Computed values

According to r2SCAN+rVV10, the (101) surface plane of tetragonal BeHg₃Se₄ (space group I-42m) has a surface energy of 0.43 J/m². At the r2SCAN+rVV10 level, a vertical GaGeTe/WSi₂N₄ heterostructure of monolayers shows a binding energy of 16.81 meV/Å², a spacing of 3.627 Å and an interface dipole of 0.107 eV. At the r2SCAN meta-GGA level, monoclinic Tb₃ONSe₂ (space group C2/m) shows a distance to the next valence band of 0.00 eV. According to r2SCAN meta-GGA, orthorhombic Zn₃AgY (space group Cmcm) has a plasma frequency of 4.91 eV, a rms Fermi velocity of 5.58 ×10⁵ m/s, a resistivity times mean free path of 12.3 ×10⁻¹⁶ Ω m², a lowest plasma frequency of 4.31 eV, a highest plasma frequency of 5.32 eV and a resistivity times mean free path along best axis of 10.5 ×10⁻¹⁶ Ω m². According to DFT (PBEsol), Co4ZnSi3 (space group R3) has a volume of 10.9 Å³ per atom. According to r2SCAN+rVV10, Rb6Au2Br3Cl (space group C2/m) has an energy above hull of 45 meV/atom, a cohesive energy of 2.94 eV/atom, a density of 4.16 g/cm³ and a formation energy with spin-orbit coupling of -1.390 eV/atom. At the HSE06+D3 level, monoclinic C₂I₄ (space group P2₁/c) (pressure: 2 GPa) (remark: doubtful) shows a mean electron mass of 0.79 electron masses. At the r2SCAN meta-GGA level, Sc2ZnB6 (space group Pbam) shows a shear modulus of 157 GPa and a Young's modulus of 370 GPa. At the r2SCAN meta-GGA level, the (011) surface of Mn2CoGa (space group Imm2) (ending in Mn over Co) shows a work function of 3.83 eV. At the r2SCAN+rVV10 level, K2NdPmS4 (space group P2/m) shows an energy of formation of -2.16 eV per atom. According to r2SCAN meta-GGA, Ca2PF (space group Pmmn) (at 600 K) has a lattice thermal conductivity (a) of 3.1 W/(m K), a lattice thermal conductivity (b) of 3.8 W/(m K) and a lattice thermal conductivity (c) of 2.6 W/(m K). Experiment gives MoPbO4 (I41/a) a shear modulus of 24 GPa, a Young's modulus of 66 GPa, a Poisson's ratio of 0.35, a C11 of 108 GPa (experiment of Gabrielyan 1975), a C12 of 68.3 GPa (single crystal) and a C13 of 52.8 GPa (experiment of Coquin 1971). At the r2SCAN+D3 level, wulfenite (MoPbO₄) (remark: D3 may have made this false) shows an isotropic shear modulus of 27.3 GPa, an isotropic Young's modulus of 73.3 GPa, an isotropic Poisson's ratio of 0.341, an elastic constant C11 of 116 GPa, an elastic constant C12 of 73.0 GPa and an elastic constant C13 of 55.0 GPa. At the r2SCAN meta-GGA level, triclinic Ag₉BS₆ (space group P1) shows an energy above hull of 0.0 meV/atom, a cohesive energy of 3.30 eV/atom and a density of 6.51 g/cm³. Measurements on Bi2Te2Se (R-3m) find a formation enthalpy of -112 kJ/mol, or -0.232 eV/atom. At the HSE06 hybrid DFT level, monoclinic Bi₂Te₂Se (space group P2₁/m) shows an energy of formation of -0.23 eV per atom. At the r2SCAN meta-GGA level, the (001) surface plane of tetragonal BaO₂ (terminated by O over Ba) shows a surface energy of 0.34 J/m². At the r2SCAN meta-GGA level, monoclinic Ti₂La₂O₅Se₂ (space group C2/m) shows a volume of 17.2 Å³ per atom. As measured, SnP2S6 (R3) has a band gap of 2.3 eV (layered rhombohedral R3, single crystal, UV-Vis-NIR transmission). According to DFT (PBEsol), rhombohedral SnP₂S₆ (space group R3) has a calculated band gap of 1.18 eV. At the r2SCAN with spin–orbit coupling level, monoclinic RbAuSe₂O₈ (space group C2/m) (remark: The holes are so heavy that they may hop rather than move in bands, which the calculation assumes) shows a undoped conductivity over relaxation time (best conducting, 900 K) of 0.00038 ×10¹⁸ per Ω m s, a undoped conductivity over relaxation time (second, 900 K) of 5.7e-06 ×10¹⁸ per Ω m s and a undoped conductivity over relaxation time (third, 900 K) of 1.4e-06 ×10¹⁸ per Ω m s. At the r2SCAN+rVV10 level, rhombohedral As₂Se₂S (space group R3m) shows an energy above hull of 79 meV/atom, a cohesive energy of 3.00 eV/atom and a density of 5.10 g/cm³. At the r2SCAN meta-GGA level, a-Hf₂₉.₁La₅.₁O₆₅.₈ (remark: a learned potential made the glass) shows a static dielectric constant of 18.774. According to r2SCAN with HSE06 band edges, nitrogen substituting for oxygen in double perovskite WZnSr₂O₆ (space group P2₁/c) (at (0.27, 0.72, 0.03), Wyckoff 4e, for the growth condition that minimizes the defect's E_f) (remark: The perfect crystal gains by a distortion that a defect or a carrier set off in another calculation, so it is probably unstable at 0 K, and these numbers are for the undistorted form) has a formation energy with Fermi level in mid gap of 2.05 eV. According to r2SCAN meta-GGA, the (100) surface plane of monoclinic CsNH₂SO₃ (space group P2₁/c) (terminated by H over O) has an outer atoms move out from slab middle (H) of 0.15 Å. According to r2SCAN+rVV10, tetragonal Ga₂Sr₃ (space group I4/mmm) has a resistivity times mean free path along worst axis of 65.1 ×10⁻¹⁶ Ω m². According to r2SCAN meta-GGA, the (100) surface of CuAg5 (space group P4/mmm) (ending in CuAg2 over 3 Ag and, on the other side, ending in 3 Ag over CuAg2) has a mean surface energy of 1.13 J/m² and a mean tensile surface stress averaged over directions of 0.9 N/m.